Pt3B (space group P6322) / r2SCAN meta-GGA / mean Bader charge (Pt) -0.16 e / mean Bader charge (B) 0.49 e
spinel TiFe2O4 (space group Fd-3m, no. 227) / r2SCAN meta-GGA / volume 10.8 Å³ per atom; vs experimental value: volume = 11.14 Å³/atom (diffraction)
CsPbInCl6 (space group P312) / WC (remark: doubtful) / hole mass (harmonic mean over directions) 7.013 m_e
SnRuVTi (space group F-43m, no. 216), (110) surface plane, 11.1 Å film / DFT-LDA (remark: doubtful: it includes the strain energy of another functional's geometry) / surface energy 2.08 J/m²
H10O8S (space group P-421c, no. 114) / HSE06 hybrid DFT / calculated band gap 7.52 eV
NbTiO3 (space group R-3, no. 148) / r2SCAN meta-GGA / density 5.71 g/cm³ / cohesive energy 6.72 eV/atom / states at Fermi level 0.136 per eV per atom
GaRu3Ge2 (space group P6/mmm, no. 191), P6/mmm order with 30% unlike pairs / r2SCAN meta-GGA (remark: doubtful: a label or description may not fit the structure that was computed) / energy relative to the P6/mmm order with 60% unlike pairs 88.35 meV/atom
BeKSb (space group P-6m2, no. 187) / DFT (PBEsol) / elastic Debye temperature 291.0 K
NaNCO (space group R3m, no. 160) / DFT-LDA / volume 12.9 Å³ per atom; vs experimental value: volume = 13.93 Å³/atom (diffraction)
Sn9CaSr2 (space group P4/mmm, no. 123) / r2SCAN meta-GGA / unscreened plasma energy of free electrons 4.71 eV / lowest plasmon 12.96 eV / plasmonic quality −ε1/ε2 at 633 nm 1.6 / sunlight absorbed by an opaque piece 18 % / daylight through a 10 nm film 19 % / width of hyperbolic range 0.00 eV
PtBa2Se (space group R-3m, no. 166) / r2SCAN+rVV10 / calculated least direct gap 1.85 eV / calculated band gap with spin-orbit coupling 1.58 eV
wurtzite CdSe (space group P63mc, no. 186) / HSE06 + SOC / undoped Seebeck coefficient with scattering by density of states (900 K) -807 μV/K